First-principles data

YHf2Zr3N6 (C2/m) was studied in r2SCAN meta-GGA, where its incompressibility equals 250 GPa.
Within DFT (PBEsol), PuTe (Pm-3m) is found to have an incompressibility of 67 GPa. Experiment gives PuTe (Fm-3m) a bulk modulus of 34 GPa (high-pressure X-ray diffraction).